Computed values

According to r2SCAN, a substitutional S impurity at the N site complexed with a substitutional Sc impurity at the Al site in wurtzite aluminium nitride (P63mc) has an E_bind (S_N^{1+} + Sc_Al^{0} ⇌ (S_N-Sc_Al)^{1+}, > 0 is attractive) of 0.03 eV and an E_bind (S_N^{0} + Sc_Al^{0} ⇌ (S_N-Sc_Al)^{0}, > 0 is attractive) of 0.37 eV.

At the r2SCAN level, SnP2O6 (stannous metaphosphate) (Cc) shows an electron effective mass mn* (density of states) of 1.6 m_0, an effective density of states in the conduction band at 300 K of 5.2e+19 per cm³, an energy difference between the first and second conduction bands of 1.02 eV, a hole effective mass mh* of 2.8 m_0, a hole DOS effective mass of 5.1 m_0 and an effective valence band density of states (300 K) of 2.9e+20 per cm³.

At the r2SCAN+rVV10 level, monolayer MoSSe (S side down) on NiSi2(110) shows an unrelaxed work of adhesion of 0.378 J/m2, an interface distance d of 3.17 Å, a work function Φ of the contact of 5.03 eV and a vacuum level shift on adding the 2D layer of -0.688 eV.

According to r2SCAN, YSc2Ni4Si4 (Immm) has a bulk elastic modulus of 145 GPa.

At the HSE06 level, KTl2InCl6 (R-3) shows a calculated energy gap of 4.76 eV.

At the r2SCAN level, Ag5MgS4 (Immm) shows a calculated energy gap of 0.00 eV.

At the r2SCAN+D3(BJ) level, a nanosheet of Pt2Se3Te (P21/m) (3-layer-thick film) shows a cleaving energy of 0.53 J/m2.

At the r2SCAN level, Sc4PtAg3 (P4/mmm) shows a bulk elastic modulus of 100 GPa.

Measurements on Mn3SnC (Pm-3m) find a band gap of 0 eV (a metal, no gap). At the HSE06 level, Mn3SnC (Cmcm) (remark: doubtful: it relaxed to a cell whose proportions differ from the given one's by over 8%) shows a calculated energy gap of 0.00 eV.

According to HSE06, Sr4P2ClI (R-3m) (lattice fixed to that of Ca4P2ClI) has a calculated energy gap of 1.73 eV.

At the r2SCAN+rVV10 level, Eu2OI2 (Ibam) shows an average Bader charge of Eu of 1.50 e, an average Bader charge of O of -1.42 e and an average Bader charge of I of -0.79 e.

At the LDA level, a substitutional Mg impurity at the Pd site in PdNiGe (P4/nmm) (1 of 8 replaced) (remark: doubtful: it includes the strain energy of another functional's geometry) shows a substitution energy E_sub of 1.15 eV.